r²SCAN with HSE06 band edges gives substitutional Cu on the Zn site (Cu_Zn) in zinc monoxide a number of unpaired electrons in the +1 charge state of 2 and a number of unpaired electrons in the 0 charge state of 1. PBEsol predicts that a thin film exposing the (0001) face of vanadium metal (t ≈ 11 Å, outermost V atoms replaced with Ti) has a mean nearest-neighbour distance of 2.471 angstrom, a thickness excluding van der Waals radii of 10.18 angstrom and a shortest interatomic distance between a substituted site and the remainder of the film of 2.519 angstrom. PBEsol+DMFT predicts that hexagonal HfTiAsSb in P6₃mc has a largest long-lived d-shell local moment in the paramagnetic state of 0.283 μ_B, a largest instantaneous d-shell moment m_inst of 1.661 μ_B and a quasiparticle mass renormalization of 1.212. r²SCAN+rVV10 predicts that monoclinic BaSb₂As in C2/m has a CIELAB lightness L* of 71, an a* (CIELAB colour) of 0.00, a b* of -2 and a chroma in the CIE L*a*b* colour space of 2. r²SCAN predicts that tetragonal Zn₅In₂S₈ in I4̄m2 has a largest longitudinal piezoelectric stress constant of 0.15 C/m², a piezoelectric coefficient d_33 maximized over crystal orientation of 1.9 pC/N, a max. piezo charge constant d (shear mode) of 3.4 pC/N, a hydrostatic d coefficient magnitude of 0.0 pC/N, a longitudinal g_max of 23.1 mV m/N and a max. thickness-mode k² of 0.3 %. r²SCAN+U gives the (111) surface of CrO in Cccm (ending in O over 2 Cr) an E − E_VBM of occupied surface states of 0.17 eV, a surface LUMO depth below the bulk conduction band minimum of 0.18 eV and an isotropic surface stress f (tensile positive) of 0.0 N/m. r²SCAN gives triclinic Cu₃Ta₁₄S₂₄ in P1 a 3d-projected local density of states at the Fermi level per eV per copper atom of 0.12, a 5d-projected local density of states at the Fermi level per eV per tantalum atom of 0.49 and a 3p-projected local density of states at the Fermi level per eV per sulfur atom of 0.078. r²SCAN gives PtCo5Al6 in Cmmm a crystal density of 7.572 g cm⁻³, a mean nearest-neighbour distance of 2.447 angstrom, a lattice parameter along the a axis of 4.060 angstrom, a lattice parameter b of 12.18 angstrom, a lattice parameter c of 5.779 angstrom and an average distance from the Co site to its 8 nearest neighbors of 2.480 angstrom. HSE06 gives cubic Ba₄Be₄Ge₁₉ in I4̄3m a calculated direct band gap of 0.79 eV and a calculated E_g^SOC of 0.76 eV. r²SCAN+U gives monoclinic Cs₂MgV₃F₁₂ in C2/m a saturation magnetisation μ_0M_s of 0.29 T and a DOS spin polarization at E_F of 100 %. r²SCAN+rVV10 gives AgNpSbS4 in Imma a largest magnetic moment from the spin density integrated over an atomic sphere of 2.96 μ_B. r²SCAN+U shifted to the HSE06 gap gives CoTcF6 in R-3 a RI at 589 nm (polarization ⊥ c) of 1.67 and a refractive index n_c at 589 nm of 1.68. HSE06 gives HfZr4Se5Te5 in P3m1 (+3% uniaxial strain along [1-100], other dimensions held) a DOS near E_F (about ±0.4 eV) of 0.158 states/eV per atom. Measurements on Tl2TeBr6 (P4/mnc) find a = 7.468 Å (X-ray powder diffraction). r²SCAN+D3 predicts that tetragonal Tl₂TeBr₆ in P4/mnc (remark: D3 may have made this false) has a lattice parameter along the a axis of 7.518 angstrom and a lattice parameter c of 10.882 angstrom. r²SCAN predicts that tetragonal SrZn₆Ga₂ in P4/mmm has a reflectivity (450 nm) of 71 %, a reflectivity (550 nm) of 69 %, a reflectivity (633 nm) of 63 % and a reflectivity (650 nm) of 62 %. Measurements on Ni2MnAl (alloy, Pm-3m) find a formation enthalpy of -128 kJ/mol (high-temperature direct reaction calorimetry). r²SCAN predicts that tetragonal Ni₂MnAl in P4/mmm has an enthalpy of formation of -0.48 eV/atom.